Computed values

formula  space group  case  functional  remark  result  experimental value
trigonal YSiTe₃  P-31m, No. 162  -  r²SCAN + SOC  The undoped crystal's own electrons and holes change the coefficient by 10 μV/K or more up to 10¹⁸ per cm³ at 900 K, and the second set's often at heavier doping and lower temperature too. Those values hang on the gap, and on giving electrons and holes the same relaxation time. r2SCAN usually makes a gap too narrow. HSE06 gives these bands a gap of 1.21 eV  undoped Seebeck coefficient at 600 K -124 μV/K; undoped Seebeck coefficient at 900 K -116 μV/K  -
CoSi₂(001)/Si₀.₅Ge₀.₅(001) interface with La substituted for Co  -  impurity sheet density 1.62×10¹⁴ cm⁻²  r2SCAN  another sort of site lies lower; a lone dopant may differ; an idealized interface; this method failed its lab check  electron Schottky barrier height shift, doped minus undoped -0.07 eV  -
hexagonal TiIr₃  P6₃/mmc, No. 194  (10-11) surface plane, slab thickness = 9.6 Å  r²SCAN+SOC  -  mean density of states in a window of roughly ±0.2 eV centred on EF 0.771 states/eV per atom  -
monoclinic MgHg₂Te₃  Cc, No. 9  point defect Sᵢ  r²SCAN+rVV10  -  single-atom sulfur binding energy in the host -0.45 eV; ΔV_rel(S_i) 14.7 Å^3; ΔM_tot of the cell on adding one S atom 0.00 μ_B  -
amorphous Zr72Mo28  -  -  r2SCAN  a learned potential made the glass  mass density 7.301 g/cm3; ⟨CN⟩ 12.613; mean bond length ⟨d⟩ 3.126 Å; energy of formation ΔEf 0.132 eV/atom  -
triclinic C₁₃H₂₁Cl₂FN₂Pd  P-1, No. 2  -  r²SCAN+rVV10  -  V/N 9.4 Å³ per atom  -
a-Sb₁₉Si₁₈Te₆₃  -  -  r²SCAN+rVV10  a learned potential made the glass  constant-volume specific heat (harmonic approximation, 100 K) 0.171 J/g·K; constant-volume specific heat (harmonic approximation, 150 K) 0.194 J/g·K; constant-volume specific heat (harmonic approximation, 200 K) 0.207 J/g·K; constant-volume specific heat (harmonic approximation, 250 K) 0.214 J/g·K; constant-volume specific heat (harmonic approximation, 300 K) 0.218 J/g·K; constant-volume specific heat (harmonic approximation, 400 K) 0.223 J/g·K  -
tetragonal ordered SrSe₀.₂₅S₀.₇₅  P4/mmm, No. 123  holes  HSE06 + SOC  -  Seebeck coefficient (1e+18 cm⁻³ doping, 600 K) 575 μV/K; Seebeck coefficient (1e+19 cm⁻³ doping, 600 K) 378 μV/K; Seebeck coefficient (1e+20 cm⁻³ doping, 600 K) 195 μV/K; Seebeck coefficient (1e+21 cm⁻³ doping, 600 K) 79 μV/K  -
orthorhombic LaYCoCu  Amm2, No. 38  -  r2SCAN  -  N(EF) 0.61 per eV per atom  -
rhombohedral CsS₃Br  R3m, No. 160  -  HSE06  -  calculated direct gap Eg,dir 2.630 eV  -
monoclinic gallia  -  point defect Pd_Ga  the study of a defect (r²SCAN, along one configuration coordinate)  -  defect luminescence FWHM at 300 K 0.65 eV; Huang–Rhys parameter S of the defect center 18.3  -
1T-zirconium diselenide  P-3m1, No. 164  electrons in the conduction band  PBEsol on HSE06 bands  The power factor isn't converged with the carriers' mesh of wavevectors  carrier drift mobility in the a direction at 300 K 62 cm2/V·s; μ_drift (∥ c, 300 K) 23 cm2/V·s  -
tetragonal ZrNiCuSi₂  I-4m2, No. 119  point defect Y_Zr, 1 of 5 replaced  r²SCAN+rVV10  -  ΔE_sub -0.10 eV  -
orthorhombic BaBe₂Si₂O₇  Pmn2₁, No. 31  -  r2SCAN  -  ρ 4.01 g/cm3; energy relative to competing phases -39 meV per atom; atomisation energy per atom 6.40 eV/atom  BaBe2Si2O7 (barylite, Pna21): density = 4.038 g/cm³ (calculated from X-ray cell)
monoclinic vanadium(III) oxyfluoride  P2/m, No. 10  -  r²SCAN+U  -  E_VBM − E_VBM(opposite spin) 3.14 eV; spin splitting between the conduction band edges 1.22 eV  -
Mo4ZnGeC2  P-6m2  -  r2SCAN  -  Mo-4d N(EF) per eV per Mo atom 0.74; Zn-3d N(EF) per eV per Zn atom 0.012; Ge-4s N(EF) per eV per Ge atom 0.071; Ge-4p N(EF) per eV per Ge atom 0.16; C-2p N(EF) per eV per C atom 0.074  -
CuInHfTe2Se  Cmcm  -  r²SCAN+rVV10  -  ΔE_hull 87 meV per atom; atomisation energy per atom 4.22 eV/atom; ρ 7.60 g/cm3; heat of formation with spin-orbit effects included -0.683 eV/atom  -
Ca5Bi3  P63/mcm  -  r²SCAN+rVV10  -  Ca-3d N(EF) per eV per Ca atom 0.096; Bi-6s N(EF) per eV per Bi atom 0.004; Bi-6p N(EF) per eV per Bi atom 0.030  -
orthorhombic CaAuIn₂  Cmcm, No. 63  -  r2SCAN  -  modulus of rigidity 34.5 GPa; modulus of elasticity in tension 87.7 GPa; Poisson's ratio ν 0.27; ρ 8.20 g/cm3; bulk modulus under hydrostatic loading 63.3 GPa; universal elastic anisotropy index 0.54  -
rhombohedral W₄Mo₃  R3m, No. 160  (11-20) surface plane, slab thickness = 11.1 Å  optPBE-vdW  -  electron work function 4.78 eV  -
TaAlIr3  Cmcm  -  r2SCAN  -  mean density of states in a window of roughly ±0.2 eV centred on EF 0.407 states/eV per atom  -
P6/mmm VB2(10-11) on P63/mmc WS2(0001)  -  -  r²SCAN+rVV10  this method failed a lab check: work of separation  separation work 0.544 J/m2  -
GeSi3  R-3m  -  r2SCAN  without LO-TO splitting  top zone-centre optical mode 500 1/cm  Si0.75Ge0.25 (diamond-type random alloy, Fd-3m): highest zone-centre phonon = 502 cm⁻¹ (film, 300 K, Raman scattering)
CaVO2  R-3m  -  r2SCAN  -  enthalpy of formation -2.72 eV/atom  -
tetragonal bismuth tetroxide  I4₁/amd, No. 141  -  r2SCAN  -  V/N 17.5 Å³ per atom  BiO2 (P21/m): volume = 23.80 Å³/atom (298 K, diffraction)
NiAsO3  P1  -  r²SCAN+U  -  energy offset ΔE to the next same-spin valence band 0.17 eV  -
cubic NbNi₅  F-43m, No. 216  -  LDA  doubtful: it includes the strain energy of another functional's geometry  enthalpy of formation -0.24 eV/atom  -
tetragonal Rb₃PdH₅  P4/mbm, No. 127  -  r2SCAN  -  ΔE_hull 0.0 meV per atom; atomisation energy per atom 2.33 eV/atom; ρ 3.40 g/cm3  -
tetragonal Zr₄AgHg₃  I4/mmm, No. 139  -  r2SCAN  the magnetic order is undecided  magnetic moment 0.00 μB/atom  -
cubic copper  Fm-3m, No. 225  -  r2SCAN  -  enthalpy of formation 0.00 eV/atom  -
rhombohedral Y₈As₃PTe₃  R-3m, No. 166  -  r²SCAN+rVV10  -  CIE L* 56; a* value 6; colour coordinate b* -10; CIE 1976 a,b chroma 12  -
YScTe  P4/nmm  -  r²SCAN+rVV10  -  bulk modulus B0 73 GPa  -